Calculated properties

Ca3Cu12MgSn16O48 [Fmm2, No. 42], element: Mg / harmonic phonons (r2SCAN, with PBEsol+U's Born charges) / high-to-low edge ratio of the lowest-lying vibrational band gap at the r2SCAN level (1 if no gap opens): 1.05 / r2SCAN ZPE: 65.2 meV per atom / phonon entropy at 298 K calculated with r2SCAN: 1576 J/(mol K) / molar heat capacity at constant volume at 298 K (harmonic, r²SCAN): 1536 J/(mol K) / Mg phonon band center from r2SCAN: 198 cm^-1 / mean force constant of Mg (r2SCAN): 78 N/m
ThCr2Si2-type ScCo2Si2 / r²SCAN / distance to the convex hull: 0.0 meV per atom / cohesive energy E_c: 5.28 eV per atom / Fermi-level density of states: 0.42 per eV per atom / bare electronic specific heat coefficient γ: 4.90 mJ/(mol K²) / crystal density: 5.43 g/cm³
Sr2Eu2Bi2O [I4/mmm, No. 139] / r2SCAN+rVV10 / distance to the convex hull: 0.0 meV per atom / cohesive energy E_c: 4.13 eV per atom / Fermi-level density of states: 0.07 per eV per atom / bare electronic specific heat coefficient γ: 1.05 mJ/(mol K²) / crystal density: 7.21 g/cm³ / energy of formation including the spin-orbit interaction: -1.735 eV per atom
GdAuSi [P63/mmc] / r²SCAN / distance to the convex hull: 0.0 meV per atom / cohesive energy E_c: 4.92 eV per atom / Fermi-level density of states: 0.34 per eV per atom / bare electronic specific heat coefficient γ: 2.43 mJ/(mol K²) / crystal density: 9.98 g/cm³ / energy of formation including the spin-orbit interaction: -0.912 eV per atom
a-Se0.74As0.26 / r2SCAN+rVV10 (remark: a learned potential made the glass) / vibrational entropy at 300 K: 5.18 k_B per atom / zero-point vibrational energy (ZPVE): 25.3 meV per atom
LiMoOsAl [F-43m], (110) surface, 8.5 Å film / PBEsol+DMFT / electronic heat capacity coefficient: 6.688 mJ/(mol K²)
1T-CrSe2 / r2SCAN+rVV10 / distance to the convex hull: 43 meV per atom / cohesive energy E_c: 3.70 eV per atom / Fermi-level density of states: 0.49 per eV per atom / bare electronic specific heat coefficient γ: 3.51 mJ/(mol K²) / crystal density: 5.74 g/cm³
ZrNiRhAl [F-43m, No. 216] / r²SCAN / distance to the convex hull: 57 meV per atom / cohesive energy E_c: 5.63 eV per atom / Fermi-level density of states: 0.22 per eV per atom / bare electronic specific heat coefficient γ: 2.08 mJ/(mol K²) / crystal density: 7.76 g/cm³
LiCa3Ni8O16 [P1, No. 1] / r2SCAN, harmonic / high-to-low edge ratio of the lowest-lying vibrational band gap at the r2SCAN level (1 if no gap opens): 1 / r2SCAN ZPE: 67.6 meV per atom / phonon entropy at 298 K calculated with r2SCAN: 462 J/(mol K) / volumetric heat capacity at 298 K in the harmonic approximation (r2SCAN): 3.35 MJ/(m³·K)
V6C2N [P-3m1, No. 164] / r²SCAN / distance to the convex hull: 5 meV per atom / cohesive energy E_c: 6.09 eV per atom / Fermi-level density of states: 0.44 per eV per atom / bare electronic specific heat coefficient γ: 9.27 mJ/(mol K²) / crystal density: 5.98 g/cm³
Y2Pt4CuP3 [P-4m2, No. 115] / r²SCAN / distance to the convex hull: 142 meV per atom / cohesive energy E_c: 5.47 eV per atom / Fermi-level density of states: 0.44 per eV per atom / bare electronic specific heat coefficient γ: 10.4 mJ/(mol K²) / crystal density: 10.95 g/cm³ / energy of formation including the spin-orbit interaction: -0.951 eV per atom
La6Ir3Sb [P2_1/m, No. 11] / r²SCAN / distance to the convex hull: 6 meV per atom / cohesive energy E_c: 5.64 eV per atom / Fermi-level density of states: 0.62 per eV per atom / bare electronic specific heat coefficient γ: 14.7 mJ/(mol K²) / crystal density: 8.32 g/cm³ / energy of formation including the spin-orbit interaction: -0.870 eV per atom
Ta2NbMn [P4/mmm, No. 123] / r²SCAN / distance to the convex hull: 69 meV per atom / cohesive energy E_c: 6.39 eV per atom / Fermi-level density of states: 0.65 per eV per atom / bare electronic specific heat coefficient γ: 6.16 mJ/(mol K²) / crystal density: 13.14 g/cm³ / energy of formation including the spin-orbit interaction: -0.008 eV per atom
HfRh4In2Si [P4/mmm, No. 123] / PBEsol+DMFT / electronic heat capacity coefficient: 8.672 mJ/(mol K²)
CuHg2AlTe4 [Pmn2_1, No. 31] / r2SCAN+rVV10 / Cv (T = 50 K): 99.2 J/(mol K) / Cv (T = 100 K): 152.0 J/(mol K) / Cv (T = 200 K): 183.2 J/(mol K) / Cv (T = 298 K): 192.0 J/(mol K) / Cv (T = 600 K): 197.6 J/(mol K) / Cv (T = 1000 K): 199.2 J/(mol K)
TiPdSi [Pnma, No. 62] / PET-OMAD-S (machine-learned potential) / lowest zone-center optical phonon frequency (negative if imaginary): 108.8 cm^-1 / direction-averaged CLTE at room temperature: 8.985 ×10⁻⁶ K⁻¹ / Grüneisen coefficient at a temperature of 300 K: 1.758 / C_p at room temperature: 67.44 J/(mol K) / entropy (298.15 K): 76.95 J/(mol K)
La3Pt3Ga [C2/m, No. 12] / r²SCAN / distance to the convex hull: 50 meV per atom / cohesive energy E_c: 5.68 eV per atom / Fermi-level density of states: 0.68 per eV per atom / bare electronic specific heat coefficient γ: 11.20 mJ/(mol K²) / crystal density: 10.55 g/cm³ / energy of formation including the spin-orbit interaction: -1.133 eV per atom
Ti2Ni2Cu2GaAl [P-4m2, No. 115] / r²SCAN / distance to the convex hull: 3 meV per atom / cohesive energy E_c: 4.58 eV per atom / Fermi-level density of states: 0.43 per eV per atom / bare electronic specific heat coefficient γ: 8.08 mJ/(mol K²) / crystal density: 7.06 g/cm³
Ag2TeS3 [Cc, No. 9] / r²SCAN / lattice vibrational entropy at 50 K: 54.0 J/(mol K) / lattice vibrational entropy at 100 K: 111.0 J/(mol K) / lattice vibrational entropy at 200 K: 192.6 J/(mol K) / lattice vibrational entropy at 298 K: 247.2 J/(mol K) / lattice vibrational entropy at 600 K: 348.6 J/(mol K) / lattice vibrational entropy at 1000 K: 424.2 J/(mol K)
ZrCoNiGa [F-43m, No. 216] / r²SCAN / distance to the convex hull: 19 meV per atom / cohesive energy E_c: 4.98 eV per atom / Fermi-level density of states: 0.18 per eV per atom / bare electronic specific heat coefficient γ: 1.64 mJ/(mol K²) / crystal density: 8.22 g/cm³
Ti4In, (010) surface slab, film thickness ca. 8 Å, Miller indices {001} in the underlying tetragonal lattice, Al substitution at the outermost In positions / PBEsol+DMFT / electronic heat capacity coefficient: 36.240 mJ/(mol K²)
YMgCu [Cmcm, No. 63] / r²SCAN / distance to the convex hull: 22 meV per atom / cohesive energy E_c: 3.42 eV per atom / Fermi-level density of states: 0.66 per eV per atom / bare electronic specific heat coefficient γ: 4.68 mJ/(mol K²) / crystal density: 4.61 g/cm³
TaNb2W2 [Cmcm, No. 63] / r²SCAN / distance to the convex hull: 23 meV per atom / cohesive energy E_c: 7.40 eV per atom / Fermi-level density of states: 0.87 per eV per atom / bare electronic specific heat coefficient γ: 10.30 mJ/(mol K²) / crystal density: 14.32 g/cm³ / energy of formation including the spin-orbit interaction: -0.041 eV per atom
Cu6Ge [R-3m, No. 166] / r²SCAN / distance to the convex hull: 35 meV per atom / cohesive energy E_c: 3.86 eV per atom / Fermi-level density of states: 0.27 per eV per atom / bare electronic specific heat coefficient γ: 4.48 mJ/(mol K²) / crystal density: 8.97 g/cm³
fcc Ir [Fm-3m] / Eliashberg theory (on r2SCAN's linear response, with PBEsol's spin-orbit correction) / r2SCAN electronic specific heat coefficient γ, including any spin-orbit correction: 2.93 mJ/(mol K²) / r2SCAN superconducting critical temperature from the anisotropic Eliashberg equations with any spin–orbit coupling (SOC) correction applied: 0.7 K / λ: 0.43 / superconducting critical temperature T_c (isotropic Migdal–Eliashberg, r2SCAN, with any spin–orbit coupling correction): 0.6 K / clean-limit London penetration depth (r2SCAN, with any spin-orbit correction): 23 nm / ξ_0 (clean limit, r2SCAN + any SOC correction): 1302 nm; vs experiment: Sommerfeld coefficient 3.19 mJ/(mol K²) (A1), electron–phonon coupling constant 0.34 (by McMillan's formula, inverted McMillan formula from Tc and the Debye temperature)
BaRh6Sb4 [P-6m2, No. 187] / r²SCAN / distance to the convex hull: 25 meV per atom / cohesive energy E_c: 4.64 eV per atom / Fermi-level density of states: 0.55 per eV per atom / bare electronic specific heat coefficient γ: 14.4 mJ/(mol K²) / crystal density: 9.95 g/cm³ / energy of formation including the spin-orbit interaction: -0.555 eV per atom
BaFeN3 [C2/m], (010) surface, 4.4 Å film / PBEsol+DMFT / electronic heat capacity coefficient: 27.250 mJ/(mol K²)
Ti2MnFe [P4/mmm, No. 123], 33% unlike-species pairs, P4/mmm ordering / PBEsol+DMFT / electronic heat capacity coefficient: 13.780 mJ/(mol K²)
La6CuSe5 [C2/m, No. 12] / r2SCAN+rVV10 / distance to the convex hull: 20 meV per atom / cohesive energy E_c: 5.48 eV per atom / Fermi-level density of states: 0.56 per eV per atom / bare electronic specific heat coefficient γ: 16.0 mJ/(mol K²) / crystal density: 6.35 g/cm³
WIrNi2 [I4/mmm, No. 139] / PBEsol+DMFT / electronic heat capacity coefficient: 8.872 mJ/(mol K²)
CaC4O4 [I4_1/amd, No. 141] / r²SCAN / lattice vibrational entropy at 50 K: 18.9 J/(mol K) / lattice vibrational entropy at 100 K: 58.5 J/(mol K) / lattice vibrational entropy at 200 K: 126.0 J/(mol K) / lattice vibrational entropy at 298 K: 176.4 J/(mol K) / lattice vibrational entropy at 600 K: 288.0 J/(mol K) / lattice vibrational entropy at 1000 K: 385.2 J/(mol K)
HfNbSn [Fmm2] / PBEsol+DMFT / electronic heat capacity coefficient: 8.238 mJ/(mol K²)